First-principles data

HSE gives InNpBr4 (space group #15) a calculated band gap of 3.22 eV.
r²SCAN predicts that the (001) facet of Ca3NiAg (space group #11) (terminated by Ca over Ag) has a work function of 2.85 eV.
r²SCAN gives TiMoFe4 (space group #216) an interband ε2 (3 eV) of 19 and an interband ε2 (5 eV) of 8.4.
HSE predicts that SrSnV2O8 (space group P-3m1) (remark: doubtful: the cell's symmetry or starting geometry may have kept it from a lower structure) has a calculated smallest direct gap of 4.921 eV.
r²SCAN gives CsBiCr2O8 (space group #12) a quadrupole coupling size (Bi) of 39.8 MHz, a highest NQR line (Bi) of 6.60 MHz, a field gradient Vzz (Cr) of -1.08 ×10²¹ V/m², a field gradient's asymmetry (Cr) of 1, a quadrupole coupling size (Cr) of 3.92 MHz and a highest NQR line (Cr) of 2.26 MHz.
r2SCAN+rVV10 predicts that Ga2SbSe4 (space group #126) has an electron density of states mass of 0.93 m_e, an effective density of conduction states at 300 K of 2.3e+19 per cm³, a distance to the next conduction band of 0.00 eV, a hole mass of 2.0 m_e, a hole density of states mass of 3.6 m_e and an effective density of valence states at 300 K of 1.7e+20 per cm³.
r²SCAN gives Li3CeAs2 (space group #164) a net magnetic moment of 0.00 μB/atom.
r²SCAN gives SrLa2TiN4 (space group #63) a formation energy of -1.47 eV/atom.
r²SCAN gives Mg3BN3 (space group P63/mmc) (-0.75% biaxial strain in the (0001) plane) a volume of 12.2 Å³/atom. Experiment gives unstrained Mg3BN3 (P63/mmc) a volume of 12.46 Å³/atom (diffraction).
HSE gives BeCuGaTe3 (space group #8) a calculated smallest direct gap of 1.530 eV.
GGA-PBEsol gives Ba2NF (space group #166) (pressure: 2 GPa) a lowest optical phonon at the zone centre (negative if imaginary) of 32.72 cm⁻¹.
r²SCAN predicts that CsTlGeF6 (space group #149) has a mean Bader charge (Cs) of 0.95 e, a mean Bader charge (Tl) of 0.90 e, a mean Bader charge (Ge) of 2.79 e and a mean Bader charge (F) of -0.77 e.